Calculated properties

At the GGA-PBEsol level, Mg2GeO4 (Cmc21, #36) (in the Mg2SiO4 lattice) shows a static dielectric constant of 14.2.
At the HSE06 + SOC level, conduction-band electrons in Ba4InSbO8 (Cmmm, #65) shows a Seebeck coefficient at 900 K (doping 1e+18 per cm³) of -518 μV/K, a Seebeck coefficient at 900 K (doping 1e+19 per cm³) of -322 μV/K and a Seebeck coefficient at 900 K (doping 1e+20 per cm³) of -144 μV/K.
At the HSE06 level, SrMg5Bi4 (P-3m1, #164) shows a theoretical band gap of 0.59 eV.
At the r²SCAN level, SrNb2O6 (Pbam) shows a volume of 13.4 Å³/atom. Measurements on SrNb2O6 (P21/c) find a volume of 13.18 Å³/atom (diffraction).